Simulation summary

## Au4CdP12 (P21/c)
DFT-r2SCAN results
D_calc: 6.37 g/cm3
E_compound − E_competing phases: 61 meV/atom
E_coh: 3.34 eV/atom

## ScTa2Al4 (I4/mmm)
DFT-r2SCAN results
average QTAIM atomic volume of Sc: 12.3 Å3
average QTAIM atomic volume of Ta: 20.9 Å3
average QTAIM atomic volume of Al: 17.3 Å3

## HfPtS3Se (Pm), two-dimensional crystal, 2 layers
PET-OMAD-S+D3(BJ) (machine-learned potential) results
cleaving energy: 0.75 J/m2

## CuAl2-type iron distannide, at 600 K
DFT-r2SCAN results
median mean free path (MFP) of heat-conducting phonons: 17 nm
v_median of heat-carrying phonons: 2.4 km/s
median lifetime of heat-carrying phonons: 6.5 ps

## calcium magnesium disilicate diopside, N_O defect, site 8f at 0.15 0.02 0.0
r2SCAN with HSE06 band edges results
(3+/2+) thermodynamic transition level below the conduction band edge: 6.60 eV
(2+/+) thermodynamic transition level above the valence band edge: 0.80 eV
(2+/+) thermodynamic transition level below the conduction band edge: 6.21 eV
(+/0) thermodynamic transition level above the valence band edge: 1.06 eV
(+/0) thermodynamic transition level below the conduction band edge: 5.95 eV

## C54 titanium disilicide
DFT-r2SCAN results
cell volume per atom: 14.0 Å³ per atom
lab value: volume 14.14 Å³/atom (diffraction)

## FeTiRuO6 (P-31c)
r2SCAN+U results
size of the O NMR quadrupolar coupling CQ: 3.99 MHz
highest O NQR frequency: 1.10 MHz

## La2Bi2OS4F (P-4m2)
DFT-r2SCAN results
absorptive part of the interband relative permittivity at 3 eV: 5.0
absorptive part of the interband relative permittivity at 5 eV: 7.2